Simulation summary

compound & space group & system & functional & remark & result & experiment \\
\hline
Rb2GeS3 & C2/m & - & r2SCAN+rVV10 shifted to the HSE06 gap & - & threshold energy for direct absorption of 1 per micrometer 3.78 eV; calculated absorption onset relative to the band gap 0.39 eV; threshold energy for direct absorption of 10 per micrometer 4.38 eV; linear absorption coefficient (direct transitions, 589 nm) 0.00 per μm; ideal solar cell efficiency η (thickness L = 0.5 μm, direct absorption) 0.4 % & - \\
AuTaTi2C & P4/mmm & - & DFT (r2SCAN) & - & dip position in the reflection spectrum 700 nm; dip reflectivity R_dip 46 % & - \\
Sn2UTl3Se6 & C2/m & - & r2SCAN+rVV10 & - & closest U–Se contact distance 2.76 angstrom; closest Sn–Se contact distance 2.97 angstrom; closest Tl–Se contact distance 3.23 angstrom & - \\
K2VBr6 & C2/m & - & r2SCAN+SOC & - & maximum local spin moment 1.098 μ_B; maximum on-site orbital magnetic moment (absolute value) 0.057 μ_B & - \\
ZnRhHfSc & P4mm & - & DFT (r2SCAN) & - & V_zz(Sc) -0.76 ×10²¹ V/m²; Sc-site field-gradient asymmetry parameter 0.00; modulus of the scandium nuclear quadrupole coupling e²Qq/h 4.02 MHz; max. NQR freq. (Sc) 0.861 MHz; V_zz(Hf) 4.31 ×10²¹ V/m²; Hf-site field-gradient asymmetry parameter 0.00 & - \\
AlZnLa3S7 & P63 & negative charge carriers (e⁻) & r2SCAN + SOC & - & thermopower S with 1e+18 carriers/cm³ at 300 K -587 μV K⁻¹; thermopower S with 1e+19 carriers/cm³ at 300 K -389 μV K⁻¹; thermopower S with 1e+20 carriers/cm³ at 300 K -195 μV K⁻¹ & - \\
SnRhLa & C2/m & - & DFT (r2SCAN) & - & number of 5d electrons per lanthanum atom in filled states 2.1; E_F-referenced center of mass of the occupied La 5d partial DOS -2.79 eV; number of 4f electrons per lanthanum atom in filled states 0.2; E_F-referenced center of mass of the occupied La 4f partial DOS -2.17 eV; number of 4d electrons per rhodium atom in filled states 8.4; E_F-referenced center of mass of the occupied Rh 4d partial DOS -2.87 eV & - \\
stannous iodide & C2/m & (1 0 0) facet, terminated by I over Sn, from the bulk band edges & r2SCAN+rVV10 & - & surface ionization potential (IP) 5.92 eV & SnI2 (C2/m): surface ionisation energy = 5.64 eV (film, UPS) \\
TlYb2 & Pnma & - & DFT (r2SCAN) & - & worst-axis ρ_0λ 44.1 ×10⁻¹⁶ Ω m² & - \\
AlInPt & Pnma & - & DFT (r2SCAN) & - & mean Pt Bader volume 28.7 Å^3; mean In Bader volume 17.5 Å^3; mean Al Bader volume 6.9 Å^3 & - \\
hafnium zirconate & Pc & (Mg_Hf–Mg_Hf) defect complex, an ordered alloy & hybrid DFT (HSE06) & Mg_Hf–Mg_Hf(-4) can rearrange into a lower defect; Mg_Hf–Mg_Hf(-4) may not be converged & complex binding energy for E_F at midgap (energy cost of separating the pair) -0.56 eV; complex binding energy for E_F at the CBM (energy cost of separating the pair) -0.56 eV & - \\
Sc2CoAg & P4/mmm & - & DFT (r2SCAN) & - & dip position in the reflection spectrum 520 nm; dip reflectivity R_dip 40 % & - \\
Zn2Ag2La3Si4 & Immm & - & DFT (r2SCAN) & - & number of 3d electrons per zinc atom in filled states 9.9; E_F-referenced center of mass of the occupied Zn 3d partial DOS -7.91 eV; number of 3p electrons per silicon atom in filled states 3.3; E_F-referenced center of mass of the occupied Si 3p partial DOS -2.84 eV & - \\
CsAgBr2 & Cmcm & - & r2SCAN+rVV10 & - & elastic shear modulus 8.2 GPa; Young's modulus E 22.0 GPa; Poisson coefficient 0.34; density 5.04 g/cm3; bulk modulus under hydrostatic loading 22.2 GPa; universal anisotropy index A^U 0.51 & - \\
CsH3Se2O8 & P21/c & - & DFT (r2SCAN) & - & number of 5p electrons per cesium atom in filled states 6.0; cesium 5p band centre (filled states only, valence band top at zero) -4.82 eV; number of 1s electrons per hydrogen atom in filled states 0.4; hydrogen 1s band centre (filled states only, valence band top at zero) -6.88 eV; number of 4p electrons per selenium atom in filled states 1.5; selenium 4p band centre (filled states only, valence band top at zero) -5.10 eV & - \\
ZnCa3O4 & Cmmm & holes in the valence band & r2SCAN + SOC & - & peak relaxation-time-normalized power factor at 300 K 25 ×10¹⁰ W/(m K² s); peak relaxation-time-normalized power factor at 600 K 53 ×10¹⁰ W/(m K² s); peak relaxation-time-normalized power factor at 900 K 61 ×10¹⁰ W/(m K² s) & - \\
Sn2PtCdO6 & Cmmm & - & hybrid DFT (HSE06) & doubtful & calculated bandgap energy 0.23 eV & - \\
Sc3LaAs2P2 & Cmmm & 1 + 1 superlattice & DFT (r2SCAN) & - & average DOS within approximately ±0.4 eV of the Fermi level 0.114 states/eV per atom & - \\
GaNaK2P2 & Ibam & holes in the valence band & HSE06 + SOC & - & thermopower S with 1e+18 carriers/cm³ at 600 K 765 μV K⁻¹; thermopower S with 1e+19 carriers/cm³ at 600 K 566 μV K⁻¹; thermopower S with 1e+20 carriers/cm³ at 600 K 370 μV K⁻¹; thermopower S with 1e+21 carriers/cm³ at 600 K 183 μV K⁻¹ & - \\
ilmenite-type LiNbO3 & R-3 & Mn on Li's site & r2SCAN with HSE06 band edges & further charges may be stable & no. of unpaired electrons for defect charge +5 1; no. of unpaired electrons for defect charge +4 2; no. of unpaired electrons for defect charge +3 3; no. of unpaired electrons for defect charge +2 4; no. of unpaired electrons for defect charge +1 5 & - \\
alpha-MgH2 & P42/mnm & at 4.5 GPa & WC & - & calculated minimum vertical band gap 4.673 eV & - \\
Ga2Na2TeSe3 & C2 & - & r2SCAN+rVV10 shifted to the HSE06 gap & - & calculated absorption onset relative to the band gap 0.14 eV; threshold energy for direct absorption of 10 per micrometer 3.63 eV; linear absorption coefficient (direct transitions, 589 nm) 0.00 per μm; ideal solar cell efficiency η (thickness L = 0.5 μm, direct absorption) 6.5 % & - \\
Sr2PtZn3Sn4 & P-4m2 & - & DFT (r2SCAN) & - & closest Zn–Sn contact distance 2.63 angstrom; closest Pt–Sn contact distance 2.70 angstrom; closest Sr–Pt contact distance 3.51 angstrom & - \\
SrVO3 & P4/mbm & - & r2SCAN+U & - & magnetization M 0.00 μB/atom & - \\